{"formula": "tetragonal Sc3Au2Cu", "sg": "P4/mmm, tetragonal", "xc": "PBEsol", "volume [Å³/atom]": 18.1}
{"formula": "maricite sodium nickel phosphate", "sg": "Pnma, orthorhombic", "xc": "r²SCAN+U", "volume [Å³/atom]": 10.5}
{"formula": "orthorhombic BaMg2SeS2", "sg": "Immm, orthorhombic", "case": "[001] axis strained uniaxially by -1.5%", "xc": "PET-OMat-S+D3(BJ) (machine-learned potential)", "volume [Å³/atom]": 23.5}
{"formula": "cubic ScNi4Cu", "sg": "F-43m, cubic", "xc": "HISS", "volume [Å³/atom]": 12.2}
{"formula": "trigonal Zr2S2SeTe", "sg": "P3m1, trigonal", "case": "biaxial ε_∥ = +1%, (0001) plane", "xc": "rVV10", "volume [Å³/atom]": 26.1}
{"formula": "orthorhombic NbNi3", "sg": "Pmmn, orthorhombic", "xc": "SevenNet-l3i5 (machine-learned potential)", "volume [Å³/atom]": 12.4, "measured": "volume = 12.32 Å³/atom (diffraction)"}
{"formula": "orthorhombic Sc6FeZn5", "sg": "Immm, orthorhombic", "xc": "r2SCAN", "volume [Å³/atom]": 18.1}
{"formula": "monoclinic Ca2Si3O8", "sg": "C2/m, monoclinic", "case": "biaxial ε_∥ = -0.5%, (001) plane", "xc": "HSE06", "volume [Å³/atom]": 10.3}
{"formula": "monoclinic Ho2OsGe2", "sg": "C2/m, monoclinic", "xc": "r2SCAN", "volume [Å³/atom]": 20.2}
{"formula": "cubic KAg3TiSe4", "sg": "P-43m, cubic", "xc": "PBEsol+SOC", "volume [Å³/atom]": 27.7}
{"formula": "rhombohedral In3AlAs3Sb", "sg": "R3m, rhombohedral", "xc": "HISS", "volume [Å³/atom]": 28.1}
{"formula": "orthorhombic Cu2GeO3", "sg": "Imm2, orthorhombic", "xc": "HSE06", "remark": "doubtful: it relaxed to a cell whose proportions differ from the given one's by over 8%", "volume [Å³/atom]": 12.4}
{"formula": "LaSc3O6", "sg": "R-3", "xc": "r2SCAN", "volume [Å³/atom]": 14.0}
{"formula": "NbMoN", "sg": "P4/nmm", "xc": "r²SCAN+SOC", "volume [Å³/atom]": 12.4}
{"formula": "orthorhombic WAlSe4", "sg": "Pmmm, orthorhombic", "xc": "r2SCAN", "volume [Å³/atom]": 22.1}
{"formula": "CdInGaGeN4", "sg": "I-4", "xc": "rSCAN", "volume [Å³/atom]": 13.2}
{"formula": "tetragonal Fe3Co4Si", "sg": "I4/mmm, tetragonal", "xc": "PBEsol", "volume [Å³/atom]": 10.8}
{"formula": "MnGe", "sg": "P213", "xc": "PBEsol", "volume [Å³/atom]": 12.8}
{"formula": "CaCrO2Br", "sg": "C2/m", "xc": "r²SCAN+U", "volume [Å³/atom]": 16.9}
{"formula": "monoclinic Cu2In2Se3S", "sg": "C2, monoclinic", "xc": "r2SCAN", "volume [Å³/atom]": 23.7}
{"formula": "orthorhombic Nb3Mo2Mn", "sg": "Cmmm, orthorhombic", "xc": "r2SCAN", "volume [Å³/atom]": 16.4}
{"formula": "orthorhombic Ag2PdCl6", "sg": "Pnnm, orthorhombic", "xc": "r2SCAN", "volume [Å³/atom]": 24.3}
{"formula": "rhombohedral K3Y3ZrTe8", "sg": "R-3m, rhombohedral", "xc": "r²SCAN+rVV10", "volume [Å³/atom]": 36.3}
{"formula": "K2Mg(SeO3)2", "sg": "R-3m", "xc": "r2SCAN", "volume [Å³/atom]": 14.8}
{"formula": "EuOF", "sg": "R-3m", "xc": "r2SCAN", "volume [Å³/atom]": 14.0}
{"formula": "hexagonal Ba2PdMoTe4", "sg": "P6_3/m, hexagonal", "xc": "r2SCAN", "volume [Å³/atom]": 35.2}
{"formula": "RaLaFe2O5", "sg": "P4/mmm", "xc": "HSE06", "volume [Å³/atom]": 13.7}
{"formula": "monoclinic Hg6Se4TeS", "sg": "Cm, monoclinic", "xc": "PET-OMAD-S+D3(BJ) (machine-learned potential)", "volume [Å³/atom]": 28.1}
{"formula": "tetragonal manganese distannide", "sg": "I4/mcm, tetragonal", "xc": "AM05", "volume [Å³/atom]": 18.6, "measured": "volume = 19.94 Å³/atom (157 K, diffraction)"}
{"formula": "tetragonal triiron aluminide", "sg": "I4/mmm, tetragonal", "xc": "r2SCAN", "volume [Å³/atom]": 12.1}
{"formula": "WSb2S", "sg": "C2/m", "xc": "MACE-MPA-0 (machine-learned potential)", "volume [Å³/atom]": 25.2}
{"formula": "Hf2InC MAX phase", "sg": "P63/mmc", "case": "at 4 GPa", "xc": "MS0", "volume [Å³/atom]": 16.9}